## CsSnClIBr (space group Pmmm), 1 + 1 superlattice
SevenNet-l3i5 (machine-learned potential) results
ΔH_f: -1.3 eV/atom

## Li5Bi6 (space group Immm)
PBEsol results
logarithmic average phonon frequency ω_log: 6.5 meV
London magnetic penetration depth of the defect-free crystal: 32 nm
intrinsic coherence length ξ_0: 446 nm
Fermi-surface variation of the superconducting energy gap Δ: 37 %
λ⟨ω²⟩: 90 meV²

## Pt2BeB2 (space group I4/mmm), (105) slab
PBE results
surface energy: 1.0 J/m^2

## Ba3H2I3F (space group P4/nmm)
r2SCAN+rVV10 results
average volume per atom: 28 Å³ per atom

## Na2ZrSe3 (space group C2/m)
r2SCAN+rVV10 results
ΔH_f: -1.5 eV/atom

## TlGe3TeBr5 (space group P3m1)
optB86b-vdW results
magnetization M: 0.0 μB/atom

## UAs (space group Pm-3m)
r2SCAN results
calculated density: 11.71 g/cm3
ΔE vs. competing phases: 259 meV per atom
cohesive energy of the solid: 5.11 eV/atom
DOS at E_F: 0.22 per eV per atom
experimental value: UAs (Fm-3m): cohesive energy = 1046 kJ/mol, or 5.421 eV per atom (heats of formation); UAs (face-centred cubic, Fm-3m): density = 10.77 g/cm³

## AlSb, +5.4% shear strain between [001] and [110]
GW (G0W0 from PBE) results
computed smallest valence-to-conduction band gap at the same k-point: 1.984 eV
experimental value: unstrained AlSb (zincblende, F-43m): smallest direct gap = 2.3 eV (295 K, critical point E0, electroreflectance)

## 2H-SiC (space group P63mc), +1.6% biaxial strain in the (0001) plane
PBEsol0 results
computed bandgap: 4.0 eV
experimental value: unstrained SiC (2H, P63mc): band gap = 3.2 eV

## antifluorite Rb2Te (space group Fm-3m)
r2SCAN+rVV10 results
calculated density: 3.26 g/cm3
ΔE vs. competing phases: 8 meV per atom
cohesive energy of the solid: 2.58 eV/atom
experimental value: Rb2Te (phase not stated): density = 3.62 g/cm³ (pycnometric)

## SbI2F (space group Imm2)
an independent-particle absorption spectrum (r2SCAN, shifted to HSE06's gap) results
remark: by direct transitions alone, 0.16 eV above the indirect gap
absorption onset (α = 1 μm⁻¹): 2.83 eV

## LaAl2Si2 (space group P-3m1)
PBEsol, quasi-harmonic to first order results
direction-averaged linear CTE at 300 K from PBEsol: 9.9 ppm/K
PBEsol mean coefficient of linear thermal expansion (CLTE) between 300 and 1000 K: 10.9 ppm/K
PBEsol Grüneisen parameter γ at 300 K: 1.31

## CdZnS2 (space group P-4m2), -1.2% biaxial strain in the (001) plane
PET-OMAD-S+D3(BJ) (machine-learned potential) results
softest optical mode frequency at q = 0 (negative if unstable): 63.47 cm⁻¹

## Cs3BO3 (space group P63/m)
r2SCAN results
ε_elec from r2SCAN: 2.93

## NiGa (space group P6/mmm)
PBEsol results
electrical resistivity due to phonon scattering at 300 K along the least resistive direction: 2.87 μΩ·cm
ratio of the largest to the smallest principal resistivity: 8.36
resistivity due to phonon scattering at 77 K, calculated with Ziman's formula: 0.99 μΩ·cm
temperature coefficient of the phonon-limited resistivity at 300 K: 0.37 % per K
Drude relaxation time at 300 K: 23.1 fs
DFT-PBEsol intraband plasma frequency: 5.52 eV

## Zn2STe (space group P-4m2), +2.4% biaxial strain in the (001) plane
Stillinger-Weber (force field) results
energy relative to the unstrained structure: 10.17 meV per atom
average in-plane stress (tensile positive): 2.653 GPa

## RhRuS3 (space group R32)
PBE results
magnetization M: 0.0 μB/atom

## Ru2GaAl2 (space group I4/mmm)
r2SCAN results
ΔH_f: -0.6 eV/atom

## RbK2Hg3 (space group Cmcm)
r2SCAN+rVV10 results
magnetization M: 0.0 μB/atom

## K3Fe2Te4F (space group Imm2)
r2SCAN+rVV10 results
calculated density: 4.22 g/cm3
ΔE vs. competing phases: 83 meV per atom
cohesive energy of the solid: 3.34 eV/atom

## MnU2N2 (space group I4/mmm)
r2SCAN results
average volume per atom: 15 Å³ per atom

## BaSrI4 (space group I41/amd)
HSEsol results
ΔH_f: -1.9 eV/atom

## LiCu2Br3 (space group Imm2)
r2SCAN results
average volume per atom: 23 Å³ per atom

## La2Se3 (space group P-3m1)
PBEsol results
softest optical mode frequency at q = 0 (negative if unstable): 67.78 cm⁻¹
average lattice thermal conductivity at 300 K: 1.415 W m-1 K-1
300 K lattice thermal conductivity (LTC) transverse to the c axis: 1.160 W m-1 K-1
mean phonon thermal conductivity κ_ph at 300 K, excluding phonon-isotope scattering: 1.418 W m-1 K-1

## ZnMnF5 (space group C2/c)
r2SCAN+U+rVV10 results
ΔH_f: -2.6 eV/atom

## WSeTe (space group P-3m1), Se(W)[0] center, 24-atom cell, from the pure elements
PET-MAD-S 1.6 (machine-learned potential) results
remark: doubtful: it includes the strain energy of another functional's geometry
formation energy E_f: 3.5 eV

## Li8SeO3 (space group Pm-3m)
PET-OMAD-S+D3(BJ) (machine-learned potential) results
shear modulus (VRH average): 44.17 GPa
Young's modulus E in the Hill approximation: 108.4 GPa
highest Γ-point phonon frequency of the simulation cell: 764.4 cm⁻¹
Hill-averaged Poisson ratio: 0.227
polycrystalline P-wave velocity: 6.923 km/s
aggregate shear-wave velocity V_S: 4.112 km/s

## BiHgO2Cl (space group R-3m)
r2SCAN+rVV10 results
calculated density: 7.80 g/cm3
ΔE vs. competing phases: 218 meV per atom
cohesive energy of the solid: 2.92 eV/atom

## OsSi (space group P213), on the lattice of CoSi
PBEsol results
softest optical mode frequency at q = 0 (negative if unstable): 170.6 cm⁻¹

## LaMn4Sb12 (space group Im-3), double counting: fixed, kelvin: 600
PBEsol+DMFT at 600 K with a fixed double counting, paramagnetic results
gap in the paramagnetic DMFT spectral function: 0.0 eV
largest long-lived local moment of the paramagnet along a single axis from dynamical mean-field theory: 2.8 μB
max. local √⟨m_z²⟩ (DMFT): 3.13 μB

## MgZnGeTe3 (space group P3m1)
r2SCAN+rVV10 results
calculated density: 5.05 g/cm3
ΔE vs. competing phases: 70 meV per atom
cohesive energy of the solid: 2.99 eV/atom

## ferroelectric NaNO2
r2SCAN results
computed bandgap: 2.8 eV
experimental value: optical gap = 3.14 eV (293.15 K, optical absorption edge)